| crystal | space group | system | functional | result | lab value |
|---|---|---|---|---|---|
| rhombohedral KTaTe2 | R3m | element: Te | r²SCAN+rVV10, harmonic | high-to-low edge ratio of the lowest-lying vibrational band gap at the r2SCAN level (1 if no gap opens) 1; r2SCAN ZPE 24.1 meV atom⁻¹; vibrational entropy S_vib at 298 K (r2SCAN) 157.2 J/(mol K); average vibrational frequency of Te (r2SCAN) 132 cm-1; average force constant of the Te atoms from the r2SCAN meta-GGA 148 N/m; single-axis r.m.s. atomic displacement √⟨u²⟩ of Te at T = 0 K (r2SCAN meta-GGA) 0.0353 Å | - |
| 3C-GaP | - | - | PET-OMAD-S (machine-learned potential) | mean linear thermal expansivity at room temperature 4.856 ×10⁻⁶ K⁻¹; Grüneisen γ(300 K) 0.631; C_P(T = 300 K) 44.02 J/(mol K); third-law entropy at 298.15 K 54.14 J/(mol K) | linear thermal expansion coefficient = 5.3 10⁻⁶/K (zincblende, single crystal, 300 K, n-type, 1-8e16 cm-3), Grüneisen parameter = 0.76 (high-temperature value, thermal expansion), heat capacity = 44.4 J/(mol K) (298 K), standard entropy = 12.5 cal/(mol K) (298 K) |
| trigonal Ga3NP2 | P3m1 | - | DFT (PBEsol) | third-law entropy at 298.15 K 148.98 J/(mol K) | - |
| Hf4ZrH5 | I-4m2 | element: H | a learned potential, harmonic, on a structure that the potential relaxed and DFT didn't | upper-to-lower edge frequency ratio of the lowest phonon band gap (machine-learning potential, 1 if no gap) 5.51; MLIP zero-point energy E_ZPE 130.3 meV atom⁻¹; harmonic lattice entropy at 298 K from ML force field phonons 211 J/(mol K); hydrogen phonon band centre from a machine-learned interatomic potential 1285 cm-1; 1D u_rms (H, 298 K, ML potential) 0.130 Å | - |
| cubic Ge7Si | P-43m | - | DFT (PBE) | mean linear thermal expansivity at room temperature 6.691 ×10⁻⁶ K⁻¹; Grüneisen γ(300 K) 0.781; C_P(T = 300 K) 183.92 J/(mol K); third-law entropy at 298.15 K 249.44 J/(mol K) | - |
| tetragonal Au4In2Sr | I4/mmm | - | PBEsol, quasi-harmonic to first order, at constant pressure, with the electrons' part, if any | C_p at room temperature (PBEsol) 185.5 J/(mol K) | - |
| cubic CuS2 | Pa-3 | - | DFT (PBEsol) | lowest optical phonon frequency at Γ (imaginary shown as negative) 101.4 cm-1; mean linear thermal expansivity at room temperature 14.18 ×10⁻⁶ K⁻¹; Grüneisen γ(300 K) 1.627; C_P(T = 300 K) 70.08 J/(mol K); third-law entropy at 298.15 K 88.56 J/(mol K) | - |
| AlRhTa2O8 | Imm2 | - | a learned potential, quasi-harmonic to first order, at constant pressure, on a structure that the potential relaxed and DFT didn't | heat capacity at constant pressure at 300 K by a learned potential 215 J/(mol K) | - |
| half-Heusler NiSbY | - | - | r²SCAN+rVV10, harmonic, at constant volume | molar heat capacity at constant volume at 298 K (harmonic, r²SCAN) 71.4 J/(mol K) | - |
| tetragonal GeSe4Sn | I-4 | - | DFT (PBEsol) | lowest optical phonon frequency at Γ (imaginary shown as negative) 40.09 cm-1; mean linear thermal expansivity at room temperature 13.77 ×10⁻⁶ K⁻¹; Grüneisen γ(300 K) 0.373; C_P(T = 300 K) 142.86 J/(mol K); third-law entropy at 298.15 K 250.86 J/(mol K) | - |
| rhombohedral As6Re3Sn | R-3m | element: Sn | r²SCAN+rVV10, harmonic, at constant volume | molar heat capacity at constant volume at 298 K (harmonic, r²SCAN) 232 J/(mol K) | - |
| cubic ITl | Fm-3m | - | PET-OMAD-S (machine-learned potential) | mean linear thermal expansivity at room temperature 39.00 ×10⁻⁶ K⁻¹; Grüneisen γ(300 K) 1.938; C_P(T = 300 K) 53.04 J/(mol K); third-law entropy at 298.15 K 129.24 J/(mol K) | ITl (Cmcm): linear thermal expansion coefficient = 45 10⁻⁶/K (300 K), heat capacity = 52.51 J/(mol K) (298 K), standard entropy = 127.6 J/(mol K) (298 K); ITl (orthorhombic, Cmcm): Grüneisen parameter = 3.27 (macroscopic) |
| tetragonal PtS | - | - | PET-OMAD-S (machine-learned potential) | lowest optical phonon frequency at Γ (imaginary shown as negative) 105.4 cm-1; mean linear thermal expansivity at room temperature 7.170 ×10⁻⁶ K⁻¹; basal-plane linear expansion coefficient α_⊥ at room temperature 6.135 ×10⁻⁶ K⁻¹; c-axis coefficient of thermal expansion (CTE) at room temperature 9.239 ×10⁻⁶ K⁻¹; Grüneisen γ(300 K) 1.334; C_P(T = 300 K) 44.02 J/(mol K) | heat capacity = 43.4 J/(mol K) (298.15 K, evaluated table of thermochemical data) |
| cubic As6Ir7Mg4 | Im-3m | - | PBEsol, quasi-harmonic to first order, at constant pressure, with the electrons' part, if any | C_p at room temperature (PBEsol) 410 J/(mol K) | - |
| orthorhombic Al6NbTa | Cmmm | - | DFT (PBEsol) | mean linear thermal expansivity at room temperature 8.700 ×10⁻⁶ K⁻¹; Grüneisen γ(300 K) 1.530; C_P(T = 300 K) 177.68 J/(mol K); third-law entropy at 298.15 K 184.80 J/(mol K) | - |
| rhombohedral CrLaO3 | R-3c | - | harmonic phonons (r²SCAN+U, with PBE+U's Born charges) | mean phonon wavenumber at the r²SCAN+U level 338 cm-1; maximum phonon frequency ω_max calculated with r²SCAN+U 744 cm-1; phonon zero-point energy E_ZP from r2SCAN with a Hubbard U correction 62.9 meV atom⁻¹; harmonic isochoric heat capacity at 298 K from r2SCAN with a Hubbard U correction 97.5 J/(mol K) | CrLaO3 (Pnma): heat capacity = 110.53 J/(mol K) (300 K) |
| cubic Cl6CuInRb2 | Fm-3m | - | r²SCAN+rVV10, harmonic | high-to-low edge ratio of the lowest-lying vibrational band gap at the r2SCAN level (1 if no gap opens) 1.06; r2SCAN ZPE 22.1 meV atom⁻¹; vibrational entropy S_vib at 298 K (r2SCAN) 434 J/(mol K) | - |
| B3 OZn | - | - | DFT (PBEsol) | mean linear thermal expansivity at room temperature 3.446 ×10⁻⁶ K⁻¹; Grüneisen γ(300 K) 0.534; C_P(T = 300 K) 40.24 J/(mol K); third-law entropy at 298.15 K 45.12 J/(mol K) | OZn (P63mc): linear thermal expansion coefficient = 3 10⁻⁶/K (ceramic, 298 K, 0.5% porosity), standard entropy = 43.64 J/(mol K) (single crystal, 298.15 K, calorimetry); OZn (wurtzite, P63mc): Grüneisen parameter = 0.806 (single crystal, 293 K, ultrasonic pulse); OZn (zincite, P63mc): heat capacity = 40.25 J/(mol K) (298 K) |
| orthorhombic BaPd2Si | Pmmn | - | r²SCAN, harmonic | high-to-low edge ratio of the lowest-lying vibrational band gap at the r2SCAN level (1 if no gap opens) 1.23; r2SCAN ZPE 26.9 meV atom⁻¹; vibrational entropy S_vib at 298 K (r2SCAN) 155.6 J/(mol K) | - |
| cubic CrMo | Pm-3m | - | PET-OMAD-S (machine-learned potential) | mean linear thermal expansivity at room temperature 6.073 ×10⁻⁶ K⁻¹; Grüneisen γ(300 K) 1.645; C_P(T = 300 K) 45.82 J/(mol K); third-law entropy at 298.15 K 51.86 J/(mol K) | - |
| cubic Al7Zn | Fm-3m | - | PBEsol, quasi-harmonic to first order, at constant pressure | C_p at room temperature (PBEsol) 194.4 J/(mol K) | - |
| tetragonal In2LaSn | P4/mmm | - | r²SCAN, harmonic, at constant volume | molar heat capacity at constant volume at 298 K (harmonic, r²SCAN) 98.0 J/(mol K) | - |
| chalcopyrite AgInS2 | I-42d | - | DFT (PBEsol) | lowest optical phonon frequency at Γ (imaginary shown as negative) 31.91 cm-1; mean linear thermal expansivity at room temperature 2.940 ×10⁻⁶ K⁻¹; Grüneisen γ(300 K) 0.346; C_P(T = 300 K) 92.56 J/(mol K); third-law entropy at 298.15 K 150.48 J/(mol K) | - |
| tetragonal GeIn3Sr | I4mm | element: Sr | PBEsol, harmonic | PBEsol first phonon gap edge ratio (upper/lower, 1 if gapless) 1.27; ZPE (PBEsol) 17.2 meV atom⁻¹; PBEsol vibrational entropy S_vib at 298 K 249.0 J/(mol K); Sr-projected mean phonon frequency from PBEsol 61 cm-1; PBEsol ⟨F⟩ of Sr 22 N/m | - |